Ag2MgSiSe4 (I-42m) / DD-r2SCANH with spin-orbit coupling / computed band gap 2.18 eV
Ba$_2$CaCl$_6$ (#189) / r2SCAN+rVV10 / net magnetic moment 0.00 μB per atom
Gd2ZnTe4 (Fd-3m) / r2SCAN (remark: the magnetic order is undecided) / largest atomic moment 7.03 μB / magnetisation 0.00 T / size of the spin polarisation at Fermi level 0.0 % / lead of parallel spins over the best other order -1 meV per magnetic atom
BiNaF6 (R-3, no. 148) / r2SCAN+rVV10 / lowest optical vibration 99 cm⁻¹ / highest vibration at Γ, with the longitudinal shift 603 cm⁻¹ / total width of the hyperbolic ranges 93 cm⁻¹ / lowest polar vibration 122 cm⁻¹
LaSb$_5$O$_{12}$ (#166) / r2SCAN / volume 14.2 Å³ per atom [expt.: volume = 13.96 Å³/atom (293 K, diffraction)]
Ba$_5$Ca$_3$Nb$_9$O$_{27}$ (#35) / r2SCAN / net magnetic moment 0.00 μB per atom
YBiSe (#129), wavelength: 633, thickness: 10 / PBE, from the optical spectrum / plasma energy of the free electrons 4.91 eV
NiMn$_2$VO$_6$ (#146) / r2SCAN+rVV10 (remark: the magnetic order is undecided) / net magnetic moment 0.50 μB per atom
InAl$_2$AsSb$_2$ (#119) / PBEsol / transverse speed of sound in a polycrystal 2.414 km/s / elastic Debye temperature 261.9 K
K$_2$Mn$_2$(SeO$_3$)$_3$ (#160) / r2SCAN+U / formation energy -1.55 eV per atom
CoO(OH) (#160) / PBEsol / volume 7.5 Å³ per atom [expt.: CoO(OH) (P63/mmc): volume = 7.77 Å³/atom (diffraction)]
Ba2FeNbO6 (P4/mmm), P4/mmm order with 67% unlike pairs / r2SCAN / largest spin moment on one atom 4.127 μB / energy relative to the P4/mmm order with 33% unlike pairs -11.87 meV/atom
HgAl2S4 (I-4) / PET-OMAD-S (machine-learned potential) (remark: without LO-TO splitting) / highest zone-center phonon frequency 446 cm⁻¹
Mg$_2$SbN$_3$ (#8) / r2SCAN / volume 13.8 Å³ per atom
cubic perovskite RbPbI$_3$ / HSE06 / computed least direct gap 1.75 eV
1T-HfS$_2$ (#164), free-standing 2D crystal, 3 layers / LDA / cleavage energy 0.20 J/m²
Hg$_3$WF$_6$ (#162) / rev-vdW-DF2 / largest atomic moment 0.14 μB / magnetisation 0.02 T / size of the spin polarisation at Fermi level 83 % / lead of parallel spins over the best other order 10 meV per magnetic atom
RbNi$_3$HgS$_2$ (#166) / PBEsol / density 5.77 g/cm³ / states at Fermi level 0.44 per eV per atom
ScThAsTe$_2$ (#63) / r2SCAN / density 7.06 g/cm³ / energy above competing phases 59 meV/atom / cohesive energy 4.91 eV/atom / states at Fermi level 0.06 per eV per atom
IrAsS (#31) / r2SCAN+rVV10 / formation energy -0.68 eV per atom
Ti$_2$TaCo$_6$Ge$_3$ (#164) / r2SCAN / density 9.38 g/cm³ / energy above competing phases 37 meV/atom / cohesive energy 5.19 eV/atom / states at Fermi level 0.13 per eV per atom
LiBeN (#194) / r2SCAN+rVV10 / formation energy -0.99 eV per atom
LiNiFeV$_2$O$_8$ (#1) / r2SCAN+U / energy above competing phases 17 meV/atom
InGa$_2$As$_3$ (#8) / r2SCAN / mean distance from As to its 4 nearest neighbours 2.520 Å